First-principles data

[HSE06] KLi2BO3 (space group Pnma), (100) surface, ending in K over O, from the bulk band edges: surface electron affinity = -0.38 eV
[r²SCAN+U] alpha-manganese molybdate: Néel transition temperature = 14 K, mean-field transition temperature T_MF = 24 K, paramagnetic Curie–Weiss temperature = -6.9 K, spin-wave bandwidth = 3.8 meV, maximum magnon velocity = 1.1 km s⁻¹, slowest spin-wave velocity v_sw = 0.37 km s⁻¹ [measured: Néel temperature = 10.7 K, Curie-Weiss temperature = -31 K (single crystal, Curie-Weiss fit above 30 K)]
[LDA] VPbO₃Cl (space group Pnma, No. 62): cell parameter a = 9.850 Å, lattice parameter b = 5.183 Å, c-axis lattice parameter = 6.972 Å [measured: a = 10.03, b = 5.273, c = 7.173 Å (295 K, powder X-ray diffraction, on the paper's own axes)]
[r²SCAN] Ba2AuGa3Sn4 (space group P-4m2): ΔE_f = -0.48 eV/atom
[r²SCAN+U] Sn₂NiF₆ (space group C2/c, No. 15): V_zz(Ni) = -0.61 ×10²¹ V/m², asymmetry parameter of the electric field gradient at Ni = 0.41, size of the Ni NMR quadrupolar coupling C_Q = 2.37 MHz, highest pure quadrupole resonance frequency of nickel = 1.22 MHz, V_zz(Sn) = -19.1 ×10²¹ V/m², asymmetry parameter of the electric field gradient at Sn = 0.45
[HISS] GaRh₂Ta (space group I4/mmm, No. 139): lowest q = 0 optical phonon frequency ν_opt (minus sign if imaginary) = 133.1 1/cm
[r²SCAN] Ni₂Y₆Sb (space group Immm, No. 71): distance between nearest nickel atoms = 2.53 Å, minimum Y–Ni interatomic distance = 2.71 Å, minimum Y–Sb interatomic distance = 3.05 Å
[GW (G0W0 from HSE06)] HgAg₂SiTeSe₃ (space group Cm, No. 8): theoretical E_g (direct) = 1.13 eV, quasiparticle weight at the valence band maximum = 0.78, QP weight at the CBM = 0.80, theoretical E_gap with SO coupling = 1.09 eV, theoretical minimum vertical band gap in the presence of SOC = 1.09 eV
[HSE06] Ga3O3(AsO4) (space group R3m): theoretical E_g (direct) = 4.73 eV, theoretical E_gap with SO coupling = 4.64 eV
[r²SCAN] CaHfSi2O7 (space group C2): elastic stiffness constant C44 = 80.2 GPa, elastic stiffness constant C55 = 100 GPa, elastic stiffness constant C66 = 59.8 GPa, elastic stiffness constant C15 = -17.7 GPa, elastic stiffness constant C25 = 43.3 GPa, elastic stiffness constant C35 = 23.6 GPa
[RPBE] orthorhombic ytterbium ferrite: ΔE_f = -1.96 eV/atom
[HSE06+SOC] GaRbH₂AsO₄F₃ (space group C2/c, No. 15), positive charge carriers (holes) (remark: The holes are so heavy that they may hop rather than move in bands, which the calculation assumes): S (900 K, doping 1e+18 cm⁻³) = 869 μV/K, S (900 K, doping 1e+19 cm⁻³) = 671 μV/K, S (900 K, doping 1e+20 cm⁻³) = 473 μV/K, S (900 K, doping 1e+21 cm⁻³) = 274 μV/K
[r²SCAN+rVV10] I-42d CuAlSe2(110) on Fm-3m CaS(100): W_sep = 0.606 J/m², shortest interatomic distance across the interface = 2.30 Å, interface dipole Δ = 1.69 eV
[r²SCAN] Al₃Ni₄Si (space group P4/mmm, No. 123): free-carrier plasma frequency = 6.29 eV, Fermi velocity v_F (rms) = 7.17 ×10⁵ m/s, product of resistivity and mean free path = 9.12 ×10⁻¹⁶ Ω m², minimum plasma frequency = 5.71 eV, maximum plasma energy ħω_p = 6.56 eV, ρλ along the most favorable axis = 8.41 ×10⁻¹⁶ Ω m²
[r²SCAN with HSE06 band edges] wurtz-kesterite ZnAg₂SiS₄, zinc vacancy (remark: further charges may be stable): (2+/0) level relative to the valence band maximum = 0.24 eV, (2+/0) level's depth below the conduction band minimum = 2.72 eV, (0/2−) level relative to the valence band maximum = 0.77 eV, (0/2−) level's depth below the conduction band minimum = 2.18 eV
[r²SCAN] ZnMg₃N₂O (space group P4/mmm, No. 123): C33 = 338.1 GPa, C44 = 47.73 GPa, ν (Hill average) = 0.265, polycrystalline P-wave velocity = 7.666 km s⁻¹, transverse sound velocity v_t of the polycrystalline aggregate = 4.336 km s⁻¹, elastic-constant Debye temperature T_D = 643.7 K